We ran r2SCAN on CaLaSi3 (Cmcm) and found that its unsigned quadrupole coupling constant (QCC) of La is 12.8 MHz and its highest NQR transition frequency for La is 2.60 MHz.

We ran r2SCAN on a self-trapped hole polaron in AgBiS2 (R-3m) (remark: no self-trapped carrier was found) and found that its energy gain of the trapped state over the delocalized state is 0.00 eV.

We ran r2SCAN with HSE06 band edges on a crystalline W3Ti electrode on HfO2, interfacial oxygen 7 nm⁻² (remark: a learned potential made the glass; doubtful) and found that its ΦBp is 3.689 eV.

We ran r2SCAN on ScWTcOs (F-43m) and found that its Drude plasma energy ħΩ_p is 3.33 eV, its rms Fermi velocity ⟨v_F²⟩^(1/2) is 6.11 ×10⁵ m/s and its ρ0 × λ is 28.8 ×10⁻¹⁶ Ω m².

We ran r2SCAN on Li2CdSiS4 (Pmn2_1) and found that its maximum polar-mode LO frequency ωLO is 565 cm-1.

We ran r2SCAN + spin-orbit coupling on K3Nb2S11 (C2/c) and found that its magnitude of the valence-band spin splitting is 0.00 meV, its k-linear spin-splitting coefficient of the valence band is 0.00 eV Å, its CB spin splitting is 0.00 meV and its CB spin-splitting coefficient α is 0.00 eV Å.

We ran r2SCAN+rVV10 on PN4H8Cl (Pbcn) and found that its single-crystal elastic constant C11 is 14.5 GPa, its single-crystal elastic constant C12 is 8.0 GPa, its single-crystal elastic constant C13 is 16.8 GPa, its single-crystal elastic constant C22 is 49.1 GPa, its single-crystal elastic constant C23 is 16.0 GPa and its single-crystal elastic constant C33 is 50.3 GPa.

We ran r2SCAN on the (210) surface of ZrZn (Pm-3m) and found that its work function φ is 3.91 eV.

When La2SbN (P4/nmm) is calculated with r2SCAN+rVV10, the Bader volume averaged over La sites is 22.5 Å3, the Bader volume averaged over Sb sites is 47.2 Å3 and the Bader volume averaged over N sites is 15.1 Å3.

When B2 CdO is calculated with r2SCAN, the absorption cross section per unit volume of a small sphere in water from 400 to 700 nm is 8.6 μm²/μm³ and the absorption cross section per unit volume of a small sphere in water from 700 to 1350 nm is 2.7 μm²/μm³.

We ran r2SCAN on ZrTi2Ga5 (I4/mmm) and found that its calculated electronic band gap is 0.00 eV.

When BaCa2S3 (Immm) is calculated with r2SCAN, the electron band mass is 0.50 m0.

When KLaCl4 (P4/mmm) is calculated with BEEF-vdW, the cell volume per atom is 30.4 Å^3/atom.

We ran r2SCAN shifted to the HSE06 gap on NaSr2AcF8 (Pmmm) and found that its refractive index na at 589 nm is 1.46, its refractive index for 589 nm light polarised parallel to the b-axis is 1.47 and its refractive index along the c axis at 589 nm is 1.47.

We ran r2SCAN on ScCuSnS3 (P21/m) and found that its K0 is 49 GPa.

We ran r2SCAN+rVV10 on C9H14F5PSe (P-1) and found that its electron density-of-states effective mass is 9.0 m0, its effective conduction band density of states (300 K) is 6.8e+20 per cm³, its energy separation between the two lowest conduction bands is 0.08 eV, its hole eff. mass is 3.9 m0, its hole DOS mass mdh is 5.9 m0 and its effective DOS Nv (T = 300 K) is 3.6e+20 per cm³.

When SrPt4Tl (F-43m) is calculated with r2SCAN, the CIELAB lightness L* is 81, the CIE 1976 a* coordinate is 2, the color parameter b* is 1 and the chroma in the CIE L*a*b* colour space is 2.

When ZrRhIrGa (I-4m2) is calculated with r2SCAN, the Drude plasma energy ħΩ_p is 5.12 eV, the rms Fermi velocity ⟨v_F²⟩^(1/2) is 8.22 ×10⁵ m/s, the ρ0 × λ is 15.6 ×10⁻¹⁶ Ω m², the lowest Drude plasma frequency is 2.07 eV, the ωp,max is 8.37 eV and the resistivity × MFP along the best axis is 5.90 ×10⁻¹⁶ Ω m².

When MgAg4Sn (C2/m) is calculated with r2SCAN, the Ag 4d contribution to N(EF) in states per eV per Ag atom is 0.034, the Sn 5s contribution to N(EF) in states per eV per Sn atom is 0.080 and the Sn 5p contribution to N(EF) in states per eV per Sn atom is 0.46.

When MgO(100) with an YZn(110) overlayer is calculated with r2SCAN+rVV10 (remark: this method failed a lab check: work of separation), the interfacial work of separation is 0.84 J m-2.

We ran r2SCAN+rVV10 on Al2SbP (P-4m2) (at 300 K) and found that its cubic-to-harmonic force ratio in percent at classical thermal displacements is 17, its percent of heat-carrying phonon scattering due to four-phonon processes is 12 and its coherences' conductivity κC as a percentage of total lattice thermal conductivity is 0.00.

We ran r2SCAN on GaS (Pnnm) and found that its unsigned quadrupole coupling constant (QCC) of S is 19.1 MHz and its highest NQR transition frequency for S is 9.61 MHz.

Experimentally, Fe2As (P4/nmm) has a bulk modulus of 168.6 GPa (high-pressure synchrotron X-ray diffraction). When Fe2As (P4/nmm) is calculated with rVV10, the K0 is 134 GPa.

When the (0001) facet of tsumoite (BiTe) (outermost layer Te, subsurface Bi, Te, Bi, Te and Bi) is calculated with r2SCAN+rVV10, the outward displacement of the outermost Te atoms relative to the slab centre is 0.00 Å.